[lab-measured] HgTe (F-43m, Z = 4): unit cell volume = 269.8 Å³
[lab-measured] PrZn (CsCl type, Pm-3m, Z = 1, 298 K): unit cell volume = 49.75 Å³
[lab-measured] MnRh (β, CsCl type, Pm-3m, Z = 1): unit cell volume = 28.21 Å³
[lab-measured] AgSbS2 (C2/c, Z = 8, diffraction): unit cell volume = 741.4 Å³
[lab-measured] BaSnS3 (Pnma, 20 atoms per cell): unit cell volume = 486.8 Å³
[lab-measured] KCl (Fm-3m, 8 atoms per cell): unit cell volume = 249.5 Å³
[lab-measured] Na15Sn4 (D8_6, I-43d, Z = 4): unit cell volume = 2269 Å³
[lab-measured] La2Sn5 (Cmmm, Z = 4, polycrystal, powder X-ray diffraction): unit cell volume = 780.5 Å³
[lab-measured] KMgF3 (perovskite, Pm-3m, Z = 1, cubic perovskite cell): unit cell volume = 64.48 Å³
[lab-measured] K2NaNiF6 (Fm-3m, 40 atoms per cell, powder): unit cell volume = 553.4 Å³
[lab-measured] Y3Sc2Al3O12 (Ia-3d, 160 atoms per cell): unit cell volume = 1872 Å³
[lab-measured] CsAu (CsCl type, Pm-3m, 2 atoms per cell): unit cell volume = 77.47 Å³
[lab-measured] Te (hexagonal, P3121, 3 atoms per cell): unit cell volume = 101.5 Å³
[lab-measured] Fe2NiO4 (spinel, Fd-3m, 56 atoms per cell): unit cell volume = 583.6 Å³
[lab-measured] VN (fcc, Fm-3m, 8 atoms per cell): unit cell volume = 70.8 Å³
[lab-measured] TiP (P63/mmc, Z = 4, powder): unit cell volume = 125.4 Å³